delta-O₃SiSr
functional: DFT-r2SCAN
rms displacement along one axis at 0 K (Sr): 0.041 Å
rms displacement along one axis at 0 K (Si): 0.043 Å
rms displacement along one axis at 0 K (O): 0.058 Å

monoclinic B₂Bi₄O₉ (No. 14)
functional: DFT-r2SCAN
elastic constant (C46): -0.4 GPa

triclinic FeLa₅O₁₆Re₃ (No. 2)
functional: DFT-HSE06
calculated least direct gap: 1.50 eV

Pnma NdRhO3(001) on R-3m Ba2NF(10-14)
functional: r2SCAN+rVV10
work of separation: 1.37 J/m²
shortest distance across: 1.94 Å
interface dipole: 2.14 eV

rhombohedral InSSc₂ (No. 166)
functional: DFT-r2SCAN
interband ε2 (0.5 eV): 33
interband ε2 (0.75 eV): 27
interband ε2 (1 eV): 25
interband ε2 (1.25 eV): 22
interband ε2 (1.5 eV): 20
interband ε2 (2 eV): 20

monoclinic CuLi₂O₄Rh (No. 10)
functional: DFT-HSE06
sizes of the largest moments within atomic spheres (Cu): 0.69 μB
sizes of the largest moments within atomic spheres (Rh): 0.60 μB

LuNi (Pnma)
functional: r2SCANh
energy of formation: -0.44 eV/atom
lab value: formation enthalpy -95 kJ/mol (by high-temperature direct synthesis calorimetry)

a-Si₀.₇₈P₀.₂₂O₂.₁₁
functional: r2SCAN+rVV10
remark: a learned potential made the glass
Cahill-Pohl minimum thermal conductivity at 300 K: 1.0 W/(m K)
Cahill-Pohl minimum thermal conductivity at high temperature: 1.1 W/(m K)
longitudinal speed of sound: 5.46 km/s
transverse speed of sound: 3.29 km/s